Simulation summary

crystal  symmetry  system  theory  remark  result  lab value
orthorhombic SrBiO$_{2}$Br  Cmcm, #63  Pb-on-Bi substitution (PbBi), optimal growth conditions for forming the defect  r2SCAN with HSE06 band edges  -  defect formation energy of the +1 charge state for E$_{F}$ at the valence band edge 0.07 eV; defect formation energy of the 0 charge state for E$_{F}$ at the valence band edge 0.40 eV; defect formation energy of the -1 charge state for E$_{F}$ at the valence band edge 1.82 eV  -
ZrP2  Pnma  -  DFT (r2SCAN)  -  ⟨V$_{Bader}$⟩(Zr) 12.6 Å^3; ⟨V$_{Bader}$⟩(P) 18.9 Å^3  -
tetragonal MgGaRhO$_{4}$  P4$_{1}$22, #91  -  r2SCAN shifted to the HSE06 gap  -  ordinary-ray index of refraction at a wavelength of 589 nm 2.10; refractive index n in the crystallographic c direction at λ = 589 nm 2.11  -
tetragonal Na$_{2}$ScIrO$_{6}$  I4/m, #87  -  DFT (r2SCAN)  -  magnetic moment per atom 0.00 μB/atom  -
MgTi2NiIr2Al2  P-4m2  -  DFT (r2SCAN)  -  absolute value of eQV_zz/h at the titanium nucleus 8.06 MHz; highest ν$_{NQR}$(Ti) 1.64 MHz; zz component of the Ni electric-field-gradient tensor in its principal axis system -1.13 ×10²¹ V/m²; nickel electric field gradient (EFG) asymmetry parameter 0.05; absolute value of eQV_zz/h at the nickel nucleus 4.43 MHz; highest ν$_{NQR}$(Ni) 2.22 MHz  -
(11$\bar{2}$0)-oriented rhombohedral Mn$_{3}$FeSi$_{4}$ surface  R3, #146  terminated by a half-occupied layer of Si over MnSi  DFT (r2SCAN)  -  WF 4.42 eV  -
Nb2V3W  R-3m  -  DFT (r2SCAN)  -  absolute value of eQV_zz/h at the vanadium nucleus 1.32 MHz; highest ν$_{NQR}$(V) 0.270 MHz; zz component of the W electric-field-gradient tensor in its principal axis system 25.5 ×10²¹ V/m²; tungsten electric field gradient (EFG) asymmetry parameter 0.00  -
CrOCl  Pmmn  -  rev-vdW-DF2, Reuss's bound, as under hydrostatic pressure  -  bulk elastic modulus 27 GPa  bulk modulus 29 GPa (orthorhombic FeOCl-type layered ambient phase, single crystal, single-crystal x-ray diffraction in diamond anvil cell)
tetragonal Ta$_{4}$CrMn  P4/mmm, #123  -  DFT (r2SCAN)  -  zz component of the Cr electric-field-gradient tensor in its principal axis system 1.31 ×10²¹ V/m²; chromium electric field gradient (EFG) asymmetry parameter 0.00; absolute value of eQV_zz/h at the chromium nucleus 4.73 MHz; highest ν$_{NQR}$(Cr) 2.37 MHz; zz component of the Mn electric-field-gradient tensor in its principal axis system -0.94 ×10²¹ V/m²; manganese electric field gradient (EFG) asymmetry parameter 0.00  -
trigonal LiTlPbCl$_{6}$  P$\bar{3}$1c, #163  -  r2SCAN+rVV10  -  distance to the convex hull 20 meV/atom; atomization energy per atom 3.02 eV per atom; ρ 4.48 g/cc; energy of formation including the spin-orbit interaction -1.311 eV per atom  -
monoclinic CuNb$_{3}$O$_{8}$  P2$_{1}$/c, #14  -  RPBE  -  mean atomic volume 12.4 Å3/atom  volume 11.67 Å³/atom (diffraction)
monoclinic Ag$_{2}$Ni$_{2}$TeO$_{6}$  C2/m, #12  -  r2SCAN+U  has imaginary modes  most negative vibrational frequency of the lattice -27 cm⁻¹; max. phonon frequency 644 cm⁻¹; highest longitudinal-optic mode frequency at the Brillouin zone centre 639 cm⁻¹  -
Ca$_{3}$W/a-HfO$_{2}$ interface  -  -  r2SCAN with HSE06 band edges  a learned potential made the glass; doubtful  Schottky barrier height for holes 4.654 eV  -
Zr2TiAuC  P4/mmm  -  DFT (r2SCAN)  -  optical dielectric constant (real part, 633 nm) 7.3; ε″(633 nm) 19  -
cubic Co$_{2}$MnGe  Fm$\bar{3}$m, #225  -  DFT (r2SCAN)  -  single-crystal elastic constant C11 305 GPa; single-crystal elastic constant C12 166 GPa; single-crystal elastic constant C44 145 GPa  -
monoclinic MnTiSe$_{4}$  P2/m, #10  -  r2SCAN+rVV10  the magnetic order is undecided  highest magnetic moment on any atom 3.24 μB; magnetisation μ$_{0M}$ 0.27 T; modulus of the electron spin polarization P(E$_{F}$) 76 %; energy advantage of parallel spin alignment over the best alternative arrangement 1 meV per magnetic atom  -
MgAg3Zn3  P63/m  -  DFT (r2SCAN)  -  400–700 nm absorption cross section per volume of a sphere in water in the small-particle limit 14 μm²/μm³; 700–1350 nm absorption cross section per volume of a sphere in water in the small-particle limit 1.7 μm²/μm³  -
orthorhombic Y$_{4}$AsBiSb$_{2}$  Cmmm, #65  (001) in-plane biaxial strain of -3.6%, no out-of-plane cell relaxation  DFT-PBEsol  -  frequency of the lowest Γ-point optical mode (negative values denote imaginary frequencies) 64.84 cm⁻¹  -
monoclinic C$_{12}$H$_{24}$CaCl$_{2}$N$_{6}$O$_{7}$  C2, #5  hole-type charge carriers  HSE06+SOC  -  Seebeck coefficient α for a doping density of 1e+18/cm³ at 900 K 762 uV/K; Seebeck coefficient α for a doping density of 1e+19/cm³ at 900 K 563 uV/K; Seebeck coefficient α for a doping density of 1e+20/cm³ at 900 K 364 uV/K; Seebeck coefficient α for a doping density of 1e+21/cm³ at 900 K 156 uV/K  -
orthorhombic La$_{2}$Se$_{2}$S  Ibam, #72  -  r2SCAN+SOC  -  spin-orbit-induced spin splitting in the valence band 0.00 meV; k-linear spin-splitting coefficient of the valence band 0.00 eV Å; CB spin splitting 0.00 meV; conduction band spin splitting parameter α$_{c}$ 0.00 eV Å  -
(100)-oriented triclinic GdAgHg$_{7}$Cd$_{3}$Te$_{4}$Se$_{8}$ surface  P1, #1  -  r2SCAN+rVV10  -  surface formation energy 0.32 J m-2  -
trigonal GaGeAsS  P3m1, #156  hole-type charge carriers  r2SCAN+SOC  The undoped crystal's own electrons and holes change the coefficient by 10 μV/K or more up to 10¹⁸ per cm³ at 900 K, and the second set's often at heavier doping and lower temperature too. Those values hang on the gap, and on giving electrons and holes the same relaxation time. r2SCAN usually makes a gap too narrow. HSE06 gives these bands a gap of 1.50 eV  (PF/τ)_max (300 K) 6.5 ×10¹⁰ W/(m K² s); (PF/τ)_max (600 K) 16 ×10¹⁰ W/(m K² s); (PF/τ)_max (900 K) 26 ×10¹⁰ W/(m K² s)  -
MoSi$_{2}$N$_{4}$/Mo$_{0.75}$W$_{0.25}$Te$_{2}$ heterobilayer  -  -  r2SCAN+rVV10  -  binding energy E$_{b}$ 18.37 meV/Å²; separation between the two sheets 3.607 Å; interfacial dipole -0.149 eV  -
Cs2LiUCl6  Fm-3m  -  r2SCAN+U  -  energy separation to the next valence band of the same spin 0.00 eV  -
AgLaF4  P4/mmm  -  DFT-PBEsol  -  frequency of the lowest Γ-point optical mode (negative values denote imaginary frequencies) 73.97 cm⁻¹; ε$_{∞}$ (isotropic average) 2.812; direction-averaged CLTE at 300 K 21.75 ppm/°C; CTE perpendicular to c at 300 K 16.18 ppm/°C; linear thermal expansion coefficient parallel to the c axis at 300 K 32.89 ppm/°C; thermodynamic Grüneisen parameter γ$_{th}$ at 300 K 1.938  -
Tl4TeSe  P21/m  -  r2SCAN+rVV10  -  mean atomic volume 31.3 Å3/atom  -
cerussite (lead(II) carbonate)  Pnma, #62  N-on-O substitution (NO)  r2SCAN, against HSE06's band edges  -  donor transition level below the conduction band minimum 3.72 eV; acceptor ionization energy ΔE$_{A}$ from the valence band edge 1.78 eV; depth ΔE of the deepest defect level from the closer of E$_{c}$ and E$_{v}$ 1.78 eV  -
orthorhombic sodium tetrachlorogallate (NaGaCl$_{4}$)  P2$_{1}$2$_{1}$2$_{1}$, #19  Cd-on-Na substitution (CdNa), 1-in-4 replacement  hybrid DFT (HSE06)  doubtful: it includes the strain energy of another functional's geometry  substitution energy 3.39 eV  -
tetragonal La$_{2}$Ru$_{2}$GeSi  P4mm, #99  at a pressure of 6 GPa  DFT-PBEsol  -  frequency of the lowest Γ-point optical mode (negative values denote imaginary frequencies) 101.2 cm⁻¹  -
CoFeAlO4  P4122  -  DFT (r2SCAN)  -  asymptotic Curie temperature -335 K  -
Fr2Cu2TiTe4  C222  -  r2SCAN+rVV10  -  zz component of the Fr electric-field-gradient tensor in its principal axis system -14.8 ×10²¹ V/m²; francium electric field gradient (EFG) asymmetry parameter 0.03; zz component of the Ti electric-field-gradient tensor in its principal axis system 0.34 ×10²¹ V/m²; titanium electric field gradient (EFG) asymmetry parameter 0.19; absolute value of eQV_zz/h at the titanium nucleus 2.04 MHz; highest ν$_{NQR}$(Ti) 0.436 MHz  -
monoclinic NaInAs$_{2}$O$_{7}$  C2/c, #15  -  DFT (r2SCAN)  -  distance to the convex hull 0.0 meV/atom; atomization energy per atom 4.29 eV per atom; ρ 4.51 g/cc  -